Simulation summary

According to Boltzmann equation in r2SCAN+rVV10, indium(II) selenide (space group P63mc) (temperature: 300) has a BTE-calculated mean phonon thermal conductivity κph at 300 K using the r²SCAN functional of 7.88 W/(m·K), a κ_lat along the lowest-conductivity axis (T = 300 K, BTE, r²SCAN) of 1.08 W/(m·K), a ratio of κL in the most conductive direction to that in the least conductive at 300 K (Boltzmann transport, r²SCAN) of 10.47, a r2SCAN Boltzmann-equation mean phonon linewidth relative to frequency at 300 K of 0.89 % and a proportion of κL due to wave-like phonon tunnelling at 300 K (Boltzmann equation, r2SCAN) of 0.81 %. Measurements on InSe (R3m) find a thermal conductivity of 0.76 W/(m K) (along c, 295 K, time-domain thermoreflectance).